PET-OMAD-S (machine-learned potential) gives Al2PAs (P-4m2) a minimum optical phonon frequency ω_min at the Γ point (imaginary modes negative) of 78.89 cm^-1, a mean coefficient of linear thermal expansion at room temperature of 3.615 ×10⁻⁶ K⁻¹, a macroscopic Grüneisen parameter at room temperature of 0.493, an isobaric heat capacity Cp at room temperature of 86.00 J/(mol K) and a third-law entropy at 298.15 K of 99.52 J/(mol K).
GGA-PBEsol predicts that ordered Sn0.125Si0.875 (P-4m2, tetragonal) has a minimum optical phonon frequency ω_min at the Γ point (imaginary modes negative) of 74.81 cm^-1, a mean coefficient of linear thermal expansion at room temperature of 2.918 ×10⁻⁶ K⁻¹, a macroscopic Grüneisen parameter at room temperature of 0.464, an isobaric heat capacity Cp at room temperature of 20.71 J/(mol K) and a third-law entropy at 298.15 K of 22.58 J/(mol K).
GGA-PBEsol predicts that alpha-zirconium (Zr) (P6_3/mmc, hexagonal) (at 3 GPa) has a minimum optical phonon frequency ω_min at the Γ point (imaginary modes negative) of 63.40 cm^-1, a mean coefficient of linear thermal expansion at room temperature of 4.211 ×10⁻⁶ K⁻¹, a macroscopic Grüneisen parameter at room temperature of 0.719, an isobaric heat capacity Cp at room temperature of 24.90 J/(mol K) and a third-law entropy at 298.15 K of 40.35 J/(mol K). Measurements on Zr (P63/mmc) at ambient pressure find a Grüneisen parameter of 1.09 and a standard entropy of 39 J/(mol K) (298.15 K, evaluated compilation). Measurements on Zr (hcp, P63/mmc) at ambient pressure find a linear thermal expansion coefficient of 5.7 10⁻⁶/K. Measurements on Zr (hexagonal, P63/mmc) at ambient pressure find a heat capacity of 25.2 J/(mol K) (298 K).
PET-OMAD-S (machine-learned potential) gives ruthenium diboride (RuB2) (Fddd, orthorhombic) a minimum optical phonon frequency ω_min at the Γ point (imaginary modes negative) of 268.9 cm^-1, a mean coefficient of linear thermal expansion at room temperature of 3.950 ×10⁻⁶ K⁻¹, a macroscopic Grüneisen parameter at room temperature of 1.026, an isobaric heat capacity Cp at room temperature of 51.33 J/(mol K) and a third-law entropy at 298.15 K of 39.03 J/(mol K).
GGA-PBEsol gives Cd2CaAs2 (P-3m1, trigonal) a minimum optical phonon frequency ω_min at the Γ point (imaginary modes negative) of 63.69 cm^-1, a mean coefficient of linear thermal expansion at room temperature of 15.32 ×10⁻⁶ K⁻¹, a linear thermal expansivity normal to the c-axis at room temperature of 12.82 ×10⁻⁶ K⁻¹, a linear thermal expansion coefficient parallel to the c axis at room temperature of 20.33 ×10⁻⁶ K⁻¹, a macroscopic Grüneisen parameter at room temperature of 1.494 and an isobaric heat capacity Cp at room temperature of 122.90 J/(mol K).
GGA-PBEsol predicts that cristobalite-type BPO4 (I-4) has a minimum optical phonon frequency ω_min at the Γ point (imaginary modes negative) of 223.1 cm^-1, a mean coefficient of linear thermal expansion at room temperature of 7.263 ×10⁻⁶ K⁻¹, a linear thermal expansivity normal to the c-axis at room temperature of 12.10 ×10⁻⁶ K⁻¹, a macroscopic Grüneisen parameter at room temperature of 0.552, an isobaric heat capacity Cp at room temperature of 79.74 J/(mol K) and a third-law entropy at 298.15 K of 64.38 J/(mol K). Experiment gives it a linear thermal expansion coefficient of 9.4 10⁻⁶/K (powder, 298 to 1173 K, high-temperature X-ray diffraction) and a linear thermal expansion coefficient of 12.9 10⁻⁶/K (powder, in the basal plane, 298 to 1173 K, high-temperature X-ray diffraction).
GGA-PBEsol predicts that C11b Ni2Ta has a minimum optical phonon frequency ω_min at the Γ point (imaginary modes negative) of 176.4 cm^-1, a mean coefficient of linear thermal expansion at room temperature of 8.116 ×10⁻⁶ K⁻¹, a linear thermal expansivity normal to the c-axis at room temperature of 7.691 ×10⁻⁶ K⁻¹, a linear thermal expansion coefficient parallel to the c axis at room temperature of 8.965 ×10⁻⁶ K⁻¹, a macroscopic Grüneisen parameter at room temperature of 1.849 and an isobaric heat capacity Cp at room temperature of 72.57 J/(mol K).
PET-OMAD-S (machine-learned potential) gives hexagonal close-packed strontium (Sr) a minimum optical phonon frequency ω_min at the Γ point (imaginary modes negative) of 42.08 cm^-1, a mean coefficient of linear thermal expansion at room temperature of 23.18 ×10⁻⁶ K⁻¹, a linear thermal expansivity normal to the c-axis at room temperature of 24.29 ×10⁻⁶ K⁻¹, a linear thermal expansion coefficient parallel to the c axis at room temperature of 20.95 ×10⁻⁶ K⁻¹, a macroscopic Grüneisen parameter at room temperature of 1.036 and an isobaric heat capacity Cp at room temperature of 25.24 J/(mol K). In the lab, Sr (Fm-3m) shows a linear thermal expansion coefficient of 22.5 10⁻⁶/K (298 K), a Grüneisen parameter of 1 and a heat capacity of 26.79 J/(mol K) (298 K). In the lab, Sr (fcc, Fm-3m) shows a linear thermal expansion coefficient of 22.5 10⁻⁶/K (293 K).